First-principles data

Q: What does PBEsol, harmonic give for NdAlGe in I41md?
A: The maximum phonon frequency (PBEsol) is 381 cm-1, the PBEsol frequency of the most unstable phonon mode (negative, or 0 if no mode is unstable) is 0 cm-1, the PBEsol frequency of the lowest zone-center optical mode (imaginary given as negative) is 72 cm-1, the Ge-projected mean phonon frequency from PBEsol is 159 cm-1, the single-axis r.m.s. vibration amplitude of germanium at 298 K calculated with the PBEsol functional is 0.086 Å and the single-axis r.m.s. vibration amplitude of germanium at 0 K calculated with the PBEsol functional is 0.0425 Å.

Q: What does r2SCAN give for lithium cadmium vanadate in Cmcm?
A: The calculated density is 4.53 g/cm^3, the energy above the convex hull of competing phases is -10 meV/atom and the cohesion energy is 4.91 eV per atom.

Q: What does r2SCAN give for LuMnNi3Rh in R3m?
A: The calculated density is 10.04 g/cm^3, the energy above the convex hull of competing phases is 72 meV/atom, the cohesion energy is 4.90 eV per atom and the D(EF) is 0.61 per eV per atom.

Q: What does r2SCAN give for tritin tetraoxide in C2/c?
A: The magnetic moment is 0.00 μB per atom.

Q: What does optB86b-vdW give for Cl substituting for Te in ThGeTe in I4/mmm (1 in 10) (remark: doubtful: it includes the strain energy of another functional's geometry)?
A: The substitution energy is -0.87 eV.

As measured, AlN (P63mc) at ambient pressure has a volume of 10.43 Å³/atom (diffraction).
Q: What does r2SCAN give for wurtzite aluminium nitride in P63mc (at 6 GPa)?
A: The V/N is 10.1 Å^3/atom.

Task: estimate the r2SCAN+rVV10 result for Tl4BiO2F3 in P4/nmm.
Answer: calculated density 8.83 g/cm^3, energy above the convex hull of competing phases 55 meV/atom and cohesion energy 3.55 eV per atom

Task: estimate the r2SCAN result for Th3PaO8 in P4/mmm (remark: the magnetic order is undecided).
Answer: maximum local magnetic moment 0.76 μ_B, magnetization 0.07 T, absolute spin polarisation at the Fermi level 100 % and ferromagnetic stabilization energy relative to the lowest competing magnetic order 0.0 meV per magnetic atom

Task: estimate the r2SCAN+rVV10 result for NaBaAs in F-43m.
Answer: formation energy per atom -1.01 eV per atom

Task: estimate the PBE+D3(BJ) result for a nanosheet of hafnium(IV) selenide (two layers, parallel, Se over a deeper Se).
Answer: interlayer binding energy Eb of the two sheets 0.410 J/m2

Task: estimate the r2SCAN result for NdMnNi3B in P6/mmm.
Answer: calculated density 7.96 g/cm^3 and D(EF) 0.476 per eV per atom

Task: estimate the PBEsol result for ScIn2AlN4 in C2 (remark: doubtful: it includes the strain energy of another functional's geometry).
Answer: relative energy E_rel (reference: Pmmm ordering) -26.93 meV/atom